Computed values

* NaTa3N5 (space group Cmcm): r2SCAN mean atomic volume 12 Å3/atom [experimental value: volume = 11.69 Å³/atom (diffraction)]
* Pr3TaO7 (space group No. 63): r2SCAN mean atomic volume 15 Å3/atom